Task: estimate the r²SCAN result for Mg6IrZn5 [P2/m].
Answer: cell volume per atom 16.7 Å^3/atom

Task: estimate the MEAM (force field) result for Mn5Co [#65].
Answer: cell volume per atom 12.1 Å^3/atom

Task: estimate the r²SCAN+rVV10 result for Ag4Sb3Te8 [C2/m].
Answer: cell volume per atom 28.2 Å^3/atom

Q: What does rev-vdW-DF2 give for BiTeSe4 [#10]?
A: The cell volume per atom is 27.6 Å^3/atom.

Q: What does r²SCAN+rVV10 give for Na4AgBr5 [#71]?
A: The cell volume per atom is 25.2 Å^3/atom.

Experimentally, unstrained Si (Ia-3) has a volume of 18.26 Å³/atom (diffraction).
Q: What does spline MEAM (force field) give for Si [#206] (ε_biax = +0.5% in the (110) plane)?
A: The cell volume per atom is 17.1 Å^3/atom.

Q: What does r²SCAN give for Tl2(PF6)Cl [#166]?
A: The cell volume per atom is 18.7 Å^3/atom.

Task: estimate the r²SCAN+rVV10 result for ordered Cd0.125Zn0.875Se [#216].
Answer: cell volume per atom 23.1 Å^3/atom

In experiments on unstrained Nb3In (Pm-3n), the volume is 18.64 Å³/atom (diffraction).
Q: What does BLYP give for β-W-type Nb3In (ε_biax = +1% in the (110) plane)?
A: The cell volume per atom is 19.7 Å^3/atom.

Task: estimate the HSEsol result for Cd2Pb3S3Se2 [#44].
Answer: cell volume per atom 31.8 Å^3/atom

Task: estimate the r²SCAN result for In2Al5As6Sb [R3m] (-2.25% biaxial strain in the (0001) plane).
Answer: cell volume per atom 24.4 Å^3/atom

Q: What does PET-OMat-S+D3(BJ) (machine-learned potential) give for W2SnS3Se3 [#8] (ε_biax = -1.6% in the (001) plane)?
A: The cell volume per atom is 20.2 Å^3/atom.

Experimentally, CaF2 (Fm-3m) has a volume of 13.59 Å³/atom (diffraction).
Q: What does PBE0 give for CaF2 [#225]?
A: The cell volume per atom is 13.6 Å^3/atom.

Task: estimate the r²SCAN result for La3SnN2 [I4/mmm].
Answer: cell volume per atom 24.6 Å^3/atom

Q: What does r²SCAN give for Y2CoIrSi4 [#38]?
A: The cell volume per atom is 17.0 Å^3/atom.

Task: estimate the r²SCAN result for Rb2AmTa2O7 [#139].
Answer: cell volume per atom 15.1 Å^3/atom

Measurements on La2PdO4 (I4/mmm) find a volume of 14.82 Å³/atom (diffraction).
Q: What does r²SCAN give for T′-La2PdO4 [I4/mmm]?
A: The cell volume per atom is 14.9 Å^3/atom.

Q: What does r²SCAN give for MgRh3B [Imm2]?
A: The cell volume per atom is 13.2 Å^3/atom.

Q: What does r²SCAN give for Li2GeVO5 [P4/nmm]?
A: The cell volume per atom is 10.6 Å^3/atom.

Q: What does PET-OMAD-S (machine-learned potential) give for Hf3GeO [#63] (+2.4% strain applied along the [100] axis)?
A: The cell volume per atom is 15.9 Å^3/atom.

Q: What does GGA-PBEsol give for Mg3PbH2 [#63]?
A: The cell volume per atom is 16.0 Å^3/atom.

Experimentally, Ru2Ge3 (P-4c2) has a volume of 14.76 Å³/atom (diffraction).
Q: What does r²SCAN+D3 give for high-temperature Ru2Ge3?
A: The cell volume per atom is 15.1 Å^3/atom.

Q: What does r²SCAN+rVV10 give for ZnGaSnSb3 [#82]?
A: The cell volume per atom is 30.2 Å^3/atom.

When unstrained ZnSe (F-43m) is measured, the volume is 22.76 Å³/atom (diffraction).
Task: estimate the HSE result for ZnSe [#136] (ε_biax = -0.75% in the (100) plane).
Answer: cell volume per atom 24.2 Å^3/atom